| Formula | Symmetry | Case | lab value | Functional | Theoretical band gap [eV] |
|---|---|---|---|---|---|
| Pd6Al2P | P-62m | - | - | r2SCAN meta-GGA | 0.00 |
| 4H-strontium manganite | P63/mmc | - | SrMnO3 (4H hexagonal perovskite, P63/mmc): band gap = 2.5 eV (film, UV-Vis transmission) | PBE0 | 4.36 |
| K2Na2NpO4 | C2/m | - | - | HSE06 hybrid DFT | 1.90 |
| Ga2AlNP2 | Imm2 | at 4 GPa | - | GGA-PBEsol | 0.41 |
| 1T-tin disulfide | - | +0.8% uniaxial strain along [11-20] | unstrained SnS2 (berndtite, P-3m1): band gap = 2.1 eV | DD-RSH-CAM | 2.44 |
| BiGaSnO5 | C2/c | - | - | HSE06 hybrid DFT | 3.16 |
| La2NSeF | C2/m | - | - | HSE06 hybrid DFT | 3.02 |
| CsTlNiBr4 | P21/m | - | - | HSE06 hybrid DFT | 2.91 |
| Zn6NSbBi2 | Fm-3m | - | - | DFT-LDA | 0.00 |
| HfZr2N4 | Pnma | - | - | r²SCAN+rVV10 | 0.10 |
| Ni5PtSe8 | F-43m | - | - | r2SCAN meta-GGA | 0.00 |
| PdAu5Zn8 | I-4 | - | - | r2SCAN meta-GGA | 0.00 |